Computed values

We ran r²SCAN on Y₃BiSe₂ (yttrium bismuth selenide) [P3̄m1, #164] and found that its bulk modulus is 74 GPa.
We ran r²SCAN+rVV10 on Cu2MgSiS4 [I-42m] and found that its bulk modulus is 84 GPa.
When intermetallic AgZnGa [P3m1, #156] is calculated with r²SCAN, the bulk modulus is 85 GPa.
We ran GGA-PBEsol on intermetallic CoCu₆ [R3̄, #148] and found that its bulk modulus is 173 GPa.
When Sr2CdTeO6 [P21/c] is calculated with r²SCAN+rVV10, the bulk modulus is 134 GPa.
When intermetallic Sr₂PdIn₂Sn₄ [I4/mmm, #139] is calculated with r²SCAN, the bulk modulus is 52 GPa.
When ordered Cd₀.₅Hg₀.₅S₀.₅Se₀.₂₅Te₀.₂₅ [Amm2, #38] is calculated with Stillinger-Weber (force field), the bulk modulus is 55 GPa.
We ran rVV10 on HfZr₂S₄Se₂ [P3̄m1, #164] and found that its bulk modulus is 38 GPa.
When intermetallic Hf₂Ti₂Ru [R3̄m, #166] is calculated with MACE-MPA-0 (machine-learned potential), the bulk modulus is 133 GPa.
When Sb₂GaP₃ [Immm, #71] is calculated with PET-OMat-S (machine-learned potential), the bulk modulus is 78 GPa.
We ran r²SCAN on TaW3 [P2/m] and found that its bulk modulus is 292 GPa.
We ran GGA-PBEsol on CdInSbS [R3m, #160] and found that its bulk modulus is 48 GPa.
We ran r²SCAN on intermetallic ScPtAu₂ [P4/mmm, #123] (on the lattice of ScPtPd2) and found that its bulk modulus is 253 GPa.
We ran r²SCAN on La2Ni4SbP3 [P-4m2] and found that its bulk modulus is 130 GPa.
As measured, SrDy2Al2O7 (I4/mmm) has a bulk modulus of 188 GPa (polycrystal, sound velocity). We ran r²SCAN on Ruddlesden–Popper SrDy₂Al₂O₇ and found that its bulk modulus is 193 GPa.
When Ca₃TlN (calcium thallium nitride) [Pm3̄m, #221] is calculated with r²SCAN, the bulk modulus is 53 GPa.
We ran r²SCAN on SrTiN₂ (strontium titanium nitride) [P4/nmm, #129] and found that its bulk modulus is 131 GPa.
When Cs₃TeO₄F [I4/mcm, #140] is calculated with GGA-PBEsol, the bulk modulus is 23 GPa.
We ran r²SCAN on CaIr3Si2 [P6/mmm] and found that its bulk modulus is 198 GPa.
We ran r²SCAN on RbAsSe2 [P21/c] and found that its bulk modulus is 14 GPa.
When Y2Pt3AuGe4 [P-4m2] is calculated with r²SCAN, the bulk modulus is 137 GPa.
When Zr₂N₂O [I4/mmm, #139] is calculated with PET-MAD-S 1.6 (machine-learned potential), the bulk modulus is 143 GPa.
When intermetallic RhAu₂Zn₈ [C2/m, #12] is calculated with r²SCAN, the bulk modulus is 100 GPa.
We ran r²SCAN+rVV10 on ErCo(CN)₆·4H₂O [Cmcm, #63] and found that its bulk modulus is 45 GPa.